First-principles data

Q: What does r2SCAN+D4 give for Se at the Cl position in AgAuBr₄Cl₂Cs₂ (I4/mmm) (1 in 8)?
A: The total spin magnetic moment of the cell is 1 μ_B and the maximum site-projected spin moment is 0.596 μ_B.

Task: estimate the r2SCAN result for Ir₃Sr₃Zn (Cmcm).
Answer: total spin magnetization with SOC 0.00 μB per formula unit

Q: What does r2SCAN+U give for Cr₂MnO₈Sr (P3̄m1)?
A: The magnetization is 0.33 T.

Q: What does r2SCAN give for La₂MoO₈Si (P2₁/c)?
A: The one-dimensional rms displacement of La atoms at 298 K is 0.078 Å, the one-dimensional rms displacement of Mo atoms at 298 K is 0.079 Å, the one-dimensional rms displacement of Si atoms at 298 K is 0.070 Å and the one-dimensional rms displacement of O atoms at 298 K is 0.100 Å.

Task: estimate the r2SCAN+rVV10 result for ZrCl4 (P2/c).
Answer: mh* (∥ b) 1.8 m_0, hole mass 32° off the bc-plane normal 1.9 m_0 and mh* (32° from c) 40 m_0

Q: What does r2SCAN+rVV10 with HSE06 band edges give for P21/m TaS3(10-2) on Fm-3m RbCl(100) (remark: this method failed a lab check: a barrier's change between two metals on one substrate)?
A: The Schottky barrier to the conduction band is 3.73 eV and the Schottky barrier to the valence band is 2.56 eV.

Task: estimate the HSE06 result for O₈Pb₃Ta₂ (R3̄m).
Answer: lowest optical phonon frequency at Γ (imaginary shown as negative) -49.14 cm^-1

Q: What does r2SCAN give for a (101) slab of AlPd₂Pt (I4/mcm) (4.4 Å film)?
A: The average nearest-neighbour interatomic distance is 2.499 Å, the distance between the top and bottom atomic planes of the slab is 2.352 Å and the shortest interatomic contact is 2.481 Å.

In the lab, Cs2AgBiCl6 (Fm-3m) shows a = 10.793 Å (cubic double perovskite, single crystal, 298 K, single-crystal X-ray diffraction).
Q: What does HSE06 give for caesium silver bismuth chloride double perovskite?
A: The a is 10.89 Å, the volumetric mass density is 4.090 g/cm3, the average nearest-neighbour interatomic distance is 2.937 Å, the distance from silver to the closest atom in its first coordination shell is 2.742 Å and the longest center-to-vertex distance in the Ag coordination polyhedron is 2.742 Å.

Task: estimate the r2SCAN result for Ni₂Pt₃Y (P6/mmm).
Answer: Y 4d projected DOS at the Fermi level (states/eV per Y atom) 0.31, Ni 3d projected DOS at the Fermi level (states/eV per Ni atom) 1.03 and Pt 5d projected DOS at the Fermi level (states/eV per Pt atom) 0.65

Task: estimate the HSE06 result for NaORb₅STe (P4mm).
Answer: atomic volume 42.4 Å³/atom

Q: What does EAM (force field) give for AgAu₅Co (R3m) (remark: without LO-TO splitting)?
A: The top zone-centre optical mode is 215 cm^-1.

Q: What does r2SCAN give for Cs2LiVO4 (Cmc21)?
A: The √⟨u_a²⟩ of V at 298 K is 0.094 Å, the V rms displacement from equilibrium along b, ⟨u_b²⟩^(1/2), at 298 K is 0.122 Å, the u_rms,∥c(V, 298 K) is 0.109 Å, the √⟨u_a²⟩ of O at 298 K is 0.130 Å, the O rms displacement from equilibrium along b, ⟨u_b²⟩^(1/2), at 298 K is 0.158 Å and the u_rms,∥c(O, 298 K) is 0.137 Å.

Experimentally, FeO (Fm-3m) has a volume of 10.12 Å³/atom (298 K, diffraction).
Q: What does vdW-DF2 give for FeO (Fm-3m)?
A: The atomic volume is 10.6 Å³/atom.

Q: What does r2SCAN give for AlLuNi (P6̄2m)?
A: The atomic volume is 17.0 Å³/atom.

In the lab, Nb3Br8 (R-3m) shows a volume of 25.64 Å³/atom (diffraction).
Q: What does r2SCAN+rVV10 give for α-triniobium octabromide?
A: The atomic volume is 25.8 Å³/atom.

Task: estimate the r2SCAN result for Ca₈NiPd₂ (Cm).
Answer: Ca 3d projected DOS at the Fermi level (states/eV per Ca atom) 0.36, Ni 3d projected DOS at the Fermi level (states/eV per Ni atom) 0.23 and Pd 4d projected DOS at the Fermi level (states/eV per Pd atom) 0.065

Q: What does r2SCAN give for AgLa₂Ni₃Si₄ (P4̄m2)?
A: The reflectance at a wavelength of 450 nm is 45 %, the reflectance at a wavelength of 550 nm is 44 %, the reflectance at a wavelength of 633 nm is 47 % and the reflectance at a wavelength of 650 nm is 48 %.

Q: What does r2SCAN give for CrMo₃V₈ (C2/m) (+1.5% biaxial strain in the (100) plane)?
A: The longest center-to-vertex distance in the V coordination polyhedron is 3.112 Å and the out-of-plane strain normal to (100) is -1.701 %.

Task: estimate the r2SCAN result for a (001) slab of AsNSr₂Zn (P2₁/m) (Sr-terminated, with As beneath).
Answer: surface LUMO depth below the bulk conduction band minimum 0.25 eV and azimuthally averaged tensile surface stress 0.3 N/m

Task: estimate the r2SCAN+rVV10 result for Pb(111) on HfN(001) (rock salt structure).
Answer: reversible work per unit area to separate the interface into two free surfaces 1.51 J m⁻², W_adh (upper limit 2 × metal surface energy) 0.93 J m⁻², equilibrium contact angle 0 ° and metal–substrate distance 2.96 Å

Q: What does r2SCAN+rVV10 give for CsRaP (Pnma)?
A: The n(Cs 5p) per atom summed over filled states is 6.0, the normalized first moment of the occupied Cs 5p projected density of states about the VBM is -9.74 eV, the n(P 3p) per atom summed over filled states is 4.9 and the normalized first moment of the occupied P 3p projected density of states about the VBM is -0.71 eV.

Task: estimate the HSE06 result for I at the Te position in barium monotelluride (BaTe) (P6₃/mmc).
Answer: E(+/0) - E_VBM 1.95 eV and E_CBM - E(+/0) 0.06 eV

Task: estimate the r2SCAN+U result for Am₄Mn₃NiO₁₂ (P1̄).
Answer: electric field gradient Vzz at Ni 2.29 ×10²¹ V/m², electric field gradient asymmetry η at the nickel nucleus 0.71, absolute value of the nuclear quadrupole coupling constant of nickel 8.98 MHz and max. NQR freq. (Ni) 4.85 MHz